## TiRh$_2$Cu (P4/mmm, tetragonal)
PET-OMat-S (machine-learned potential) results
lowest optical phonon frequency at Γ (imaginary shown as negative): 145.1 cm-1

## Y$_{12}$Co$_6$Ni (Im-3, cubic)
r²SCAN results
ħω_p: 1.57 eV
root-mean-square Fermi velocity: 1.70 ×10⁵ m/s
ρ$_0$ × λ: 38.9 ×10⁻¹⁶ Ω m²
degree of spin polarization of the current: -4 %

## In$_4$Nb$_2$VPO$_{16}$ (Imm2, orthorhombic)
HSE results
calculated E$_{gap}$: 4.51 eV

## LaAu$_2$PdGa$_2$ (P-3m1, trigonal)
GGA-PBEsol results
crystal density: 11.08 g/cm3
⟨d$_{NN}$⟩: 2.711 Å
unit-cell parameter a: 4.399 Å
c lattice constant: 6.961 Å
average distance from the Pd site to its 12 nearest neighbors: 2.888 Å

## vanadium(V) oxide (C2, monoclinic)
r2SCAN+rVV10 results
cell volume per atom: 11.5 Å^3/atom
measured: V2O5 (Pmmn): volume = 12.80 Å³/atom (292 K, diffraction)

## ordered Sc$_{0.25}$Ga$_{0.5}$Al$_{0.25}$N (Amm2, orthorhombic)
MACE-MPA-0 (machine-learned potential) results
E$_f$: -0.96 eV per atom

## Ti$_4$Nb$_2$Al$_3$C$_3$ (C2/c, monoclinic)
r²SCAN results
average net Bader charge per Ti atom: 1.44 e
average net Bader charge per Nb atom: 1.10 e
average net Bader charge per Al atom: -0.67 e
average net Bader charge per C atom: -1.98 e

## Tm$_2$Au$_2$Sn (P4$_2$/mnm, tetragonal)
r²SCAN results
resistivity at 300 K with current parallel to a: 47 micro-ohm cm
ρ$_c$(300 K): 30 micro-ohm cm